Calculated properties

Formula; Symmetry; Case; Functional; Remark; Result; expt.
Nd2CoMnO6; P21/c; transition: Curie; r²SCAN+U fit to orders; -; "mean-field estimate of the Curie point from J_ij fitted to spin-configuration energies 311 K; Curie–Weiss temperature Θ_CW from exchange parameters fitted to magnetic orderings 311 K; spin-wave bandwidth (total-energy mapping method) 113 meV; spin-wave stiffness constant from a fit to the energies of magnetic configurations 110 meV Å²"; -
Ti6WZn5; Cmmm; -; DFT-r2SCAN; -; Ti spin moment magnitude (with SOC) 0.15 μB; -
B₄OsTm; #55; -; DFT-r2SCAN; -; "ε_2^inter(3 eV) 12; ε_2^inter(5 eV) 12"; -
Zr4In2N; I41/amd; -; DFT-r2SCAN; -; formation energy -0.8 eV per atom; -
GeNaPrS₄; #11; -; DFT-r2SCAN; -; "electron occupation of the 5d subshell per praseodymium atom 1.7; electron occupation of the 4s subshell per germanium atom 1.1; centre of gravity of the occupied Ge 4s states with respect to the top of the valence band -9.98 eV; electron occupation of the 4p subshell per germanium atom 2.2; electron occupation of the 3p subshell per sulfur atom 4.7; centre of gravity of the occupied S 3p states with respect to the top of the valence band -1.96 eV"; -
Cu₂GeZr; #194; -; WC; -; N(E) within ~0.2 eV of E_F 0.171 states/eV per atom; -
Cu₁₅Nb₂S₂₀Ta₃; #111; -; DFT-r2SCAN; -; "G 27.2 GPa; elastic modulus 67.2 GPa; transverse contraction ratio 0.24; calculated density 4.66 g/cc; inverse volume compressibility 42.7 GPa; universal elastic anisotropy index 0.69"; -
InPd₅Se₂; #139; -; r²SCAN+rVV10; -; "daylight transmittance of a 10 nm film 22 %; hyperbolic bandwidth 0.00 eV; mean imaginary dielectric constant ε₂ due to interband transitions at wavelengths of 800 to 2500 nm 30"; -
La₅NaSe₈; #82; -; r²SCAN+rVV10; -; "minimum lanthanum–selenium bond distance d_min 3.01 Å; minimum sodium–selenium bond distance d_min 3.04 Å"; -
La3PdGa5O14; P321; holes; HSE06+SOC; The holes are so heavy that they may hop rather than move in bands, which the calculation assumes; "Seebeck coefficient at 600 K and a carrier concentration of 1e+18 cm⁻³ 798 uV/K; Seebeck coefficient at 600 K and a carrier concentration of 1e+19 cm⁻³ 600 uV/K; Seebeck coefficient at 600 K and a carrier concentration of 1e+20 cm⁻³ 401 uV/K; Seebeck coefficient at 600 K and a carrier concentration of 1e+21 cm⁻³ 205 uV/K"; -
ordered AlAs₀.₄Sb₀.₆; #160; fixed Ga₅As₂Sb₃ cell; DFT-PBEsol; -; calculated VBM–CBM gap 0.4 eV; -
AsFeLi; #129; -; DFT-r2SCAN; -; "As-site V_zz -3.43 ×10²¹ V/m²; EFG asymmetry (As) 0.86; As quadrupolar coupling magnitude 25.8 MHz; highest zero-field quadrupole resonance frequency of the As nuclei 14.4 MHz"; NQR frequency 21.12 MHz (for As, for ⁷⁵As, at 20 K, by nuclear quadrupole resonance, on a powder)